Computed values

We ran r²SCAN+rVV10 on Rh2CuSb in I4/mmm and found that its crystal density is 11.24 g/cc, its decomposition energy ΔE_d (compound minus competing phases) is -33 meV atom⁻¹, its cohesive energy E_c is 4.97 eV atom⁻¹ and its N(E_F) is 0.32 per eV per atom.
In experiments on unstrained ScAs (Fm-3m), the resistivity is 219 μΩ cm (powder, 300 K, four-lead). When NaCl-type scandium arsenide (+1% biaxial strain parallel to (001)) is calculated with DFT (r2SCAN), the phonon-induced electrical resistivity parallel to the basal plane at 300 K is 19.76 micro-ohm cm, the phonon-limited resistivity along the c axis at 300 K is 18.16 micro-ohm cm, the electron-phonon coupling constant λ is 0.102 and the electron mean free path λ (300 K) is 29.87 nm.
We ran r²SCAN+rVV10 on monoclinic BiNaO2 in No. 9 and found that its calculated electronic band gap is 1.74 eV.
We ran a learned potential, harmonic, on a structure that the potential relaxed and DFT didn't on LaIO4 in Cc and found that its lowest Γ-point optical phonon frequency from a machine-learned potential (negative if imaginary) is 42 cm-1, its ML-potential frequency of the top Gamma-point phonon excluding the LO shift is 831 cm-1, its MLIP-predicted frequency of the softest cell-doubling mode (negative for an unstable mode) is 24 cm-1, its imaginary soft-mode frequency from an ML potential (most negative value, 0 if none) is 0 cm-1, its maximum phonon frequency (machine-learning potential) is 849 cm-1 and its ⟨ω_ph⟩ (ML potential) is 324 cm-1.
We ran DFT-PBE on platinum on the palladium site in tetragonal Pd2GdP2 in No. 139 (1/10 substitution) and found that its lattice parameter a is 4.131 angstrom, its c lattice constant is 9.913 angstrom, its doped-site bond distance d_avg, averaged over the 4 nearest neighbours is 2.470 angstrom and its change in average atomic volume is 0.198 %.
When tetragonal AuSr2NaO4 in No. 123 is calculated with hybrid DFT (HSE06), the calculated direct band gap is 3.14 eV.
We ran DFT (r2SCAN) on orthorhombic SnSr in No. 63 and found that its net spin moment is 0.00 μ_B/atom.
When Ca3Ag3AuP2 in P-62m is calculated with DFT (r2SCAN), the net spin moment is 0.06 μ_B/atom.